First-principles data

[r2SCAN] monoclinic La₂IrGa₂ (C2/m, #12): average Bader charge of La = 1.39 e, average Bader charge of Ir = -1.61 e, average Bader charge of Ga = -0.59 e
[HSE06] monoclinic MnPdRuO₆ (C2/c, #15): maximum absolute local magnetic moment on Mn (atomic-sphere integration) = 3.34 μ_B, maximum absolute local magnetic moment on Ru (atomic-sphere integration) = 1.50 μ_B, maximum absolute local magnetic moment on O (atomic-sphere integration) = 0.17 μ_B
[PBEsol] orthorhombic HfCrSi (Pnma, #62): modulus of rigidity = 102 GPa, Young modulus = 259 GPa
[PBEsol] keithconnite (Pd₂₀Te₇), Bi_Pd defect (site 3 of 4), 1 in every 20 substituted: density of states within about 0.4 eV of the Fermi energy = 0.470 states/eV per atom
[r2SCAN+U] Mn5CrO8 (C2/m): bulk elastic modulus = 160 GPa
[r2SCAN+rVV10] monoclinic Li₂AgI₃ (Cc, #9): ⟨V_Bader⟩(Li) = 4.1 Å³, ⟨V_Bader⟩(Ag) = 25.6 Å³, ⟨V_Bader⟩(I) = 54.0 Å³
[r2SCAN] hexagonal Sc₃PtAl₃Ge₂ (P6̄2m, #189): electric field gradient Vzz at Sc = 0.59 ×10²¹ V/m², asymmetry parameter η of the Sc EFG tensor = 0.89, Sc NQCC (absolute value) = 3.12 MHz, highest nuclear quadrupole resonance frequency of scandium = 0.613 MHz, electric field gradient Vzz at Al = -1.76 ×10²¹ V/m², asymmetry parameter η of the Al EFG tensor = 0.51
[r2SCAN] tetragonal MgCd₄O₅ (I4/m, #87), -1% equibiaxial strain in (100) (remark: without LO-TO splitting): highest optical phonon frequency at Γ = 452 cm^-1
[r2SCAN] LiTlTcF6 (P-31c): atomic volume = 16.4 Å^3/atom
[RPBE] sulvanite (Cu₃VS₄): calculated electronic band gap = 1.00 eV [expt.: optical gap 1.3 eV (at an unstated temperature, by infrared absorption)]
[r2SCAN] ZrNiAs2 (P4/nmm): stiffness matrix element C11 = 221 GPa, stiffness matrix element C12 = 90.9 GPa, stiffness matrix element C13 = 105 GPa, stiffness matrix element C33 = 200 GPa, stiffness matrix element C44 = 69.1 GPa, stiffness matrix element C66 = 74.3 GPa
[r2SCAN] trigonal Sc₇N (P3̄m1, #164): atomic volume = 21.4 Å^3/atom
[r2SCAN] Sc2Ru2Al (Immm), +0.8% biaxial strain in the (001) plane: unit cell dimension a = 4.079 angstrom, cell parameter along the b axis = 5.620 angstrom, unit cell dimension c = 7.723 angstrom, mass per unit volume = 5.984 g/cm³, average nearest-neighbour interatomic distance = 2.616 angstrom, shortest Al nearest-neighbour distance = 2.561 angstrom
[r2SCAN] monoclinic Ca₂Rh (C2/m, #12): interband contribution to ε2 at 0.5 eV = 32, interband contribution to ε2 at 0.75 eV = 25, interband contribution to ε2 at 1 eV = 22, interband contribution to ε2 at 1.25 eV = 19, interband contribution to ε2 at 1.5 eV = 17, interband contribution to ε2 at 2 eV = 13
[PBEsol] hexagonal SrGa₂ (P6/mmm, #191): density of states within about 0.2 eV of the Fermi energy = 0.440 states/eV per atom, mean magnitude of the group velocity on the Fermi surface = 5.601 10⁵ m/s
[r2SCAN] monoclinic Ni₂MnTe₃ (C2/m, #12): net magnetic moment μ = 0.44 Bohr magnetons per atom
[r2SCAN] tetragonal CaFe₂Al₃ (P4/mmm, #123), sheared by +1.12% between the [110] and [001] axes: lowest zone-centre optic mode frequency (negative when imaginary) = 113.9 cm^-1
[r2SCAN+rVV10] RbHgAsSe3 (P21/m): E above hull = 43 meV/atom, cohesive energy = 2.64 eV/atom, mass per unit volume = 5.87 g/cm³, DFT+SOC formation energy = -0.523 eV/atom
[r2SCAN] tetragonal Sr₃Zr₂O₇ (I4/mmm, #139): electric field gradient Vzz at Zr = -0.20 ×10²¹ V/m², asymmetry parameter η of the Zr EFG tensor = 0.00, Zr NQCC (absolute value) = 0.871 MHz, highest nuclear quadrupole resonance frequency of zirconium = 0.261 MHz
[r2SCAN] Ba2ScGaO5 (Imma): Sc NQCC (absolute value) = 26.3 MHz, highest nuclear quadrupole resonance frequency of scandium = 5.61 MHz, electric field gradient Vzz at Ga = -8.80 ×10²¹ V/m², asymmetry parameter η of the Ga EFG tensor = 0.03, Ga NQCC (absolute value) = 36.4 MHz, highest nuclear quadrupole resonance frequency of gallium = 18.2 MHz
[r2SCAN] MgAg6Al6 (P6/mmm): 4d orbital population per Ag atom (occupied states) = 9.8, occupied Ag 4d band center relative to the Fermi level = -5.86 eV, 3p orbital population per Al atom (occupied states) = 2.7, occupied Al 3p band center relative to the Fermi level = -4.20 eV
[r2SCAN] rhombohedral HfNi₃(101̄1) surface (R3̄m, #166), terminated by 2 Ni, with 2 Ni and Ni beneath and, on the other side, terminated by 2 Ni, with Ni beneath: average surface energy of the two slab faces = 2.54 J/m2, mean direction-averaged surface stress (tensile positive) = 2.4 N/m
[r2SCAN+rVV10] Pm-3m TmAu(110) on Fd-3m TiW(110) [bcc (110)]: ideal work of separation = 3.03 J/m2, minimum distance across the interface d_min = 2.74 angstrom, V_CPD = -1.18 eV
[HSE06] CaPd3B (P4mm) (remark: without LO-TO splitting): highest optical phonon frequency at Γ = 482 cm^-1